DFT results

DFT-r2SCAN gives Ba₄CaCo₂N₄ (P2₁/c) a V/N of 23 Å^3/atom.
DFT-r2SCAN gives Ta₂WCr (Fm-3m) a V/N of 16 Å^3/atom.
DFT-r2SCAN gives TiRhZn₂ (P2₁/m) a V/N of 14 Å^3/atom.
DFT-r2SCAN gives RbICl₆ (R-3m) a V/N of 31 Å^3/atom.
rMS-RPBEl predicts that Al₂NP (Pmn2₁) (+1.5% isotropic strain within the (001) plane) has a V/N of 15 Å^3/atom.
r²SCAN+U predicts that Cu₁₁V₆O₂₆ (P-1) has a V/N of 11 Å^3/atom. Measurements on Cu11V6O26 (P-1) find a volume of 11.49 Å³/atom (diffraction).
HSE06+D3 predicts that WSe₂ (tungsten diselenide) (P6₃/mmc) has a V/N of 19 Å^3/atom. As measured, WSe2 (P63/mmc) has a volume of 20.15 Å³/atom (diffraction).
GFN1-xTB (tight binding) gives TaSi3C4 (R3m) a V/N of 12 Å^3/atom.